Calculated properties

Q: What does r2SCAN+D3(BJ) give for Zr2SnS5Se (P3m1)?
A: The lowest optical phonon at the zone centre (negative if imaginary) is 23.28 cm⁻¹.

Q: What does r2SCAN+rVV10 give for orthorhombic BaHfTe$_{3}$ (Pnma)?
A: The quadrupole coupling size (Hf) is 669 MHz and the highest NQR line (Hf) is 143 MHz.

Task: estimate the r2SCAN meta-GGA result for WMo2Cr3 (Cmmm).
Answer: interband ε2 (3 eV) 29 and interband ε2 (5 eV) 17

Q: What does r2SCAN with HSE06 band edges give for La on Sr's site in SrCuSbOSe2 (P21/m) (in the growth that favours it most)?
A: The formation energy with Fermi level in mid gap is 0.64 eV.

Task: estimate the r2SCAN meta-GGA result for tetragonal La$_{2}$AgIn$_{7}$ (P4mm).
Answer: mean Bader basin volume (La) 27.1 Å³, mean Bader basin volume (Ag) 24.4 Å³ and mean Bader basin volume (In) 26.9 Å³

Q: What does r2SCAN meta-GGA give for orthorhombic Ti$_{3}$P$_{2}$ (Pnma)?
A: The electrons per atom (filled shells, Ti 3d) is 3.0, the band centre from the Fermi level (filled shells, Ti 3d) is -2.11 eV, the electrons per atom (filled shells, P 3p) is 3.9 and the band centre from the Fermi level (filled shells, P 3p) is -4.10 eV.

Q: What does r2SCAN meta-GGA give for orthorhombic Pt$_{6}$GeSi$_{2}$ (Cmcm)?
A: The density is 15.12 g/cm³, the mean distance to the nearest neighbour is 2.475 Å, the lattice constant a is 6.078 Å, the lattice constant b is 16.79 Å and the lattice constant c is 5.594 Å.

Q: What does r2SCAN with HSE06 band edges give for N on O's site in BaZn2O3 (Immm) (site 4j at 0.5 0 0.21) (remark: further charges may be stable)?
A: The emission width at 300 K (electron capture at charge 0) is 0.53 eV.

Q: What does r2SCAN meta-GGA give for the (010) surface of Ag2FeF6 (C2/m) (ending in Ag over 2 F)?
A: The work function is 6.2 eV.

Task: estimate the r2SCAN meta-GGA result for orthorhombic Y$_{4}$RhPt$_{3}$ (Pmm2).
Answer: reflectance (450 nm) 52 %, reflectance (550 nm) 50 %, reflectance (633 nm) 52 % and reflectance (650 nm) 53 %

Q: What does r2SCAN+rVV10 give for cubic Cs$_{4}$RbCa$_{3}$Br$_{12}$ (Im$\bar{3}$m)?
A: The states at the Fermi level per eV per atom of its element (Ca 3d) is 0.011 and the states at the Fermi level per eV per atom of its element (Br 4p) is 1.28.

Task: estimate the PET-MAD-S 1.6 (machine-learned potential) result for wurtzite InAs (P6$_{3}$mc) (uniaxially strained by +2% along [0001]).
Answer: volume 29 Å³/atom
In experiments on unstrained InAs (F-43m), the volume is 27.79 Å³/atom (diffraction).